First-principles data

formula; symmetry; experiment; functional; remark; result
amorphous B68Ge16Si16 oxide; -; -; r2SCAN+rVV10; a learned potential made the glass; "speed of sound (longitudinal) 4.28 km/s; transverse sound velocity 2.45 km/s"
α-CuInSe2; -; longitudinal speed of sound 3.77 km/s (diamond-like, literature experiment), transverse speed of sound 2.1 km/s (diamond-like, literature experiment), Debye temperature 218 K (chalcopyrite); optB88-vdW; -; "longitudinal sound speed cl 3.86 km/s; transverse sound velocity 1.91 km/s; characteristic Debye temperature Θ 215 K"
TiRh; P4/mmm; TiRh (phase not stated): Debye temperature 383 K (calorimetric); vdW-DF2; -; "longitudinal sound speed cl 5.16 km/s; transverse sound velocity 2.11 km/s; characteristic Debye temperature Θ 282 K"
melt-quenched amorphous Al0.43B0.31Si0.18Ba0.08O0.874N0.45; -; -; r2SCAN+rVV10; a learned potential made the glass; "speed of sound (longitudinal) 6.95 km/s; transverse sound velocity 3.84 km/s"
RbOs2O6 β-pyrochlore; -; Debye temperature 230 K (beta-pyrochlore, powder, 1 K, calorimetric, specific heat); revPBE+D3; -; "longitudinal sound speed cl 5.87 km/s; transverse sound velocity 3.44 km/s; characteristic Debye temperature Θ 463 K"
amorphous Si71Ca19B10 oxynitride with 71% N; -; -; r2SCAN+rVV10; a learned potential made the glass; "speed of sound (longitudinal) 8.06 km/s; transverse sound velocity 4.55 km/s"